Simulation summary

Q: What does r²SCAN give for Al2ZnPdRh2Zr3 (space group No. 38)?
A: The shear modulus is 52.0 GPa, the Young's modulus (Y) is 140 GPa, the Poisson coefficient is 0.35, the mass per unit volume is 7.59 g/cm³, the bulk modulus is 152 GPa and the A^U is 1.3.

As measured, AgAlTe2 (I-42d) has a band gap of 2.3 eV.
Task: estimate the r²SCAN result for chalcopyrite silver aluminium telluride.
Answer: theoretical direct gap Eg^dir 1.69 eV

Q: What does r2SCAN+rVV10 with HSE06 band edges give for dysprosium on the silver site in BaAg2SnSeS3 (space group P1) (site 1a at 0.39 0.36 1.0, in the growth that favours it most)?
A: The formation energy at the VBM for charge state +2 is 1.69 eV and the formation energy at the VBM for charge state 0 is 2.56 eV.

Task: estimate the WC result for Vac_Ga⁰ (site 3 of 5) in AlGa5As2Sb4 (space group No. 25) (24-atom cell, chemical potentials of the pure elements) (remark: doubtful: it includes the strain energy of another functional's geometry).
Answer: defect formation enthalpy ΔHf 2.28 eV

Task: estimate the r²SCAN result for the (10-14) PdMgO3 surface (space group No. 161) (outermost layer half a layer of O, subsurface O and Pd, from the bulk band edges).
Answer: surface IP 7.00 eV

Q: What does r²SCAN give for CoCrP (space group No. 62)?
A: The Curie-Weiss temperature θCW is -545 K.

Q: What does r2SCAN+rVV10 give for La3Pd7Au2 (space group P4/mmm)?
A: The shear modulus is 48 GPa and the Young's modulus (Y) is 128 GPa.

Task: estimate the r2SCAN+rVV10 result for C16H11N3 (space group No. 2).
Answer: band-gap shift per unit pressure -138 meV/GPa, theoretical dE_g/d ln V 1.60 eV, theoretical direct-gap volume deformation potential aV 1.57 eV and bulk modulus 11.6 GPa

Q: What does r2SCAN shifted to the HSE06 gap give for CaAsO2Cl (space group P21/m)?
A: The refractive index extrapolated to infinite wavelength is 1.87, the electronic contribution to the dielectric constant is 3.49, the index of refraction n for 589 nm light is 1.90, the birefringence Δn at long wavelengths is 0.157, the optical anisotropy Δn (589 nm) is 0.176 and the Abbe number (νd) is 34.

Task: estimate the r²SCAN result for AgYOS (space group No. 54).
Answer: energy spacing of the two uppermost valence bands 0.01 eV

Task: estimate the GGA-PBEsol result for Zn2GaAl3O8 (space group R-3m) (remark: doubtful).
Answer: hole effective mass (harmonic mean over directions) 0.851 m_e

Task: estimate the r2SCAN+rVV10 result for C6H8BrNO (space group No. 14).
Answer: effective mass of holes in the a direction 1.9 m_e, hole mass along the b-axis 3.4 m_e and out-of-plane hole effective mass (⊥ ab) 48 m_e

Q: What does r²SCAN give for InZn2Nb (space group No. 123)?
A: The elastic tensor component C11 is 224 GPa, the elastic tensor component C12 is 87.7 GPa, the elastic tensor component C13 is 74.3 GPa, the elastic tensor component C33 is 206 GPa, the elastic tensor component C44 is 78.9 GPa and the elastic tensor component C66 is 86.8 GPa.

Task: estimate the r²SCAN result for Al_Cd (next to 3 S and 1 Se) in Cd6S4SeTe (space group No. 146) (1 in every 12 substituted).
Answer: substitutional energy 0.53 eV

Q: What does r²SCAN give for Ti4Ba2O9F2 (space group No. 12)?
A: The Vzz(Ba) is 6.04 ×10²¹ V/m², the barium electric field gradient (EFG) asymmetry parameter is 0.85, the absolute value of eQV_zz/h at the barium nucleus is 34.5 MHz, the highest nuclear quadrupole resonance frequency of barium is 19.2 MHz, the Vzz(F) is 3.69 ×10²¹ V/m² and the fluorine electric field gradient (EFG) asymmetry parameter is 0.00.

Task: estimate the r2SCAN+U result for Mn2Si2O7 (space group C2/m).
Answer: electron band mass 1.40 m_e